At the r2SCAN+U level, LiFeSi₂O₆ (No. 78) shows a volume of 14 Å³/atom. Measurements on LiFeSi2O6 (C2/c) find a volume of 10.42 Å³/atom (diffraction).
At the r2SCAN level, AlBO₃ (aluminum orthoborate) (No. 62) shows an energy above hull of 49 meV/atom, a cohesive energy of 6.57 eV/atom and a density of 3.49 g/cm³.
According to HSE06, LiAgF₆ (No. 148) has a calculated band gap of 3.4 eV.
At the r2SCAN+rVV10 level, face-centered cubic Au(100) on rhombohedral CuFeO₂(011̄2) (remark: this method failed a lab check: work of separation) shows a work of separation of 1.19 J/m².
At the r2SCAN level, Sr₂Ir₃As₄ (No. 69) shows a colour CIELAB (L*) of 72, a colour CIELAB (a*) of 0.00, a colour CIELAB (b*) of -3 and a colour CIELAB (C*) of 3.
According to r2SCAN, a random alloy of Nb₁.₅Ta₀.₅GaC (No. 194) has a mean nearest neighbour distances (Ta–C) of 2.17 Å and a mean nearest neighbour distances (Nb–C) of 2.19 Å.
At the HSE06 + SOC level, BaTl₂ (No. 194) shows a undoped conductivity over relaxation time (a, 300 K) of 43 ×10¹⁸ per Ω m s, a undoped conductivity over relaxation time (a, 600 K) of 50 ×10¹⁸ per Ω m s, a undoped conductivity over relaxation time (a, 900 K) of 58 ×10¹⁸ per Ω m s, a undoped conductivity over relaxation time (c, 300 K) of 25 ×10¹⁸ per Ω m s, a undoped conductivity over relaxation time (c, 600 K) of 33 ×10¹⁸ per Ω m s and a undoped conductivity over relaxation time (c, 900 K) of 41 ×10¹⁸ per Ω m s.
At the SevenNet-0 (machine-learned potential) level, Hg5SSeTe3 (Cm) shows a shear modulus (Hill average) of 8.07 GPa, a Young's modulus (Hill average) of 22.47 GPa, a highest zone-centre vibration of the computed cell of 211.4 cm⁻¹, a Poisson's ratio (Hill average) of 0.393, a longitudinal speed of sound in a polycrystal of 2.482 km/s and a transverse speed of sound in a polycrystal of 1.044 km/s.